Computed values

compound	space group	case	measured	method	calculated band gap [eV]
LiSrNbS4	No. 82	-	-	GGA-PBE	1.47
face-centered tetragonal In	-	under biaxial strain of +1.5% in the (110) plane	unstrained In (I4/mmm): band gap 0 eV (a metal, no gap)	PBE+D4	0.00
PtGa	P213	on the lattice of PtAl	unstrained PtGa (B20, P213): band gap 0 eV (a metal, no gap)	GGA-PBEsol	0.00
InAl2Sb3	No. 156	pressure: 1.5 GPa	-	GW (G0W0 from LDA)	1.12
natisite-type Li2TiSiO5	-	-	-	an optimally tuned hybrid	6.44
Cs2CrCl6	Fm-3m	-	-	r2SCAN+U+rVV10	0.32
CsB3O5	No. 9	-	CsB3O5 (P212121): optical gap 7.42 eV (absorption edge)	HSE	7.00
zinc blende ZnS	F-43m	-	band gap 3.66 eV (zincblende, 300 K, direct)	GW (G0W0 from PBE)	3.51
LiMgH2	No. 123	pressure: 10 GPa	-	r²SCAN	0.00
wurtzite CdTe	No. 186	-	CdTe (P63mc): band gap 1.47 eV (film, UV-Vis absorption)	HSE	1.60
FeCoP	No. 189	-	-	r²SCAN	0.00
BaH2	Pnma	-	-	HSE	3.83
rock-salt CaS	No. 225	pressure: 3 GPa	CaS (Fm-3m) at ambient pressure: band gap 4.41 eV	AM05	2.08
Ta3V2WSi	No. 35	-	-	r²SCAN	0.00
CuAu-I ordered In0.5Ga0.5As	No. 115	pressure: 4.5 GPa	In0.5Ga0.5As (alloy, F-43m): band gap 0.72 eV (polycrystal, 300 K, direct, n = 5e16 to 2.5e18 cm-3, photoconductivity)	DFT-LDA	0.15
RbMgPSe4	I222	-	-	G0W0 with spin-orbit coupling	3.74
LiFeF4	No. 14	-	-	r²SCAN	2.37
Ag4PbSnTe4	No. 99	-	-	HSEsol	0.25
Na2SrSnSe4	Fmm2	-	-	DD-r2SCANH with spin-orbit coupling	3.00
argutite (GeO2)	-	under biaxial strain of -1.2% in the (001) plane	unstrained GeO2 (rutile, P42/mnm): band gap 4.68 eV	HSE	3.70
Na3CuGe4	Pmmn	-	-	GGA-PBE	0.33
CsCl-type IrGa	-	-	-	r²SCAN	0.00
ScGaO3	No. 12	-	-	HSE	5.33
Na4SrSI4	I4/mmm	-	-	HSE	4.19